Calculated properties

| Formula | Symmetry | Method | Result | expt. |
|---|---|---|---|---|
| Ta₃Te₂W | P4mm, no. 99 | r²SCAN+rVV10 | E_exfol 35.2 meV/Å^2 | - |
| tantalum pentoxide | Pbam, no. 55 | PBE0 | theoretical minimum vertical band gap 5.207 eV | Ta2O5 (Amm2): band gap = 4.0 eV (powder, diffuse reflectance) |
| Ca₂GaMgN₃ | Cm, no. 8 | LDA, for one domain at 0 K | absolute c-axis piezoelectric strain coefficient d_33 0.9 pC/N | - |
| H₃Hf₅ | R3̄m, no. 166 | PBEsol | net magnetic moment μ 0.00 μB per atom | - |